[GGA-PBEsol] tetragonal silver cadmium titanium telluride Ag2CdTiTe4 (space group I-42m, tetragonal): volume = 31 Å³ per atom
[MACE-MPA-0 (machine-learned potential)] orthorhombic magnesium beryllium zinc selenide MgBeZn2Se4 (space group Fmm2, orthorhombic): volume = 23 Å³ per atom
[r2SCAN+rVV10] cubic francium ruthenium chloride Fr2RuCl6 (space group Fm-3m, cubic): volume = 30 Å³ per atom
[PET-OMAD-S+D3(BJ) (machine-learned potential)] BaZnO2 (space group Cmcm), -1% biaxial strain in the (010) plane: volume = 15 Å³ per atom; vs measured: unstrained BaZnO2 (P3121): volume = 17.00 Å³/atom (diffraction)
[rVV10] monoclinic Ga5 In3 S4 Se4 (space group Pm, monoclinic): volume = 26 Å³ per atom
[PET-OMAD-S+D3(BJ) (machine-learned potential)] monoclinic Ag1 Li2 S3 Se1 Ta1 (space group Cm, monoclinic), ordered Cm structure with 100% unlike-atom pairs: volume = 25 Å³ per atom
[GGA-PBEsol] K2Ca(CO3)2 (space group R-3m): volume = 14 Å³ per atom; vs measured: volume = 13.83 Å³/atom (diffraction)
[LDA] monoclinic strontium copper gold oxide Sr2CuAuO4 (space group C2/m, monoclinic): volume = 14 Å³ per atom
[r2SCAN+rVV10] Li2AgBiBr6 (space group C2): volume = 27 Å³ per atom
[HSE] rhombohedral cerium protactinium carbide CePaC2 (space group R-3m, rhombohedral): volume = 18 Å³ per atom
[r²SCAN] cubic intermetallic CrAu3 (space group Pm-3m, cubic), FM configuration: volume = 17 Å³ per atom
[PET-MAD-S 1.6 (machine-learned potential)] monoclinic sodium lanthanum yttrium selenide Na2LaYSe4 (space group P2/m, monoclinic): volume = 27 Å³ per atom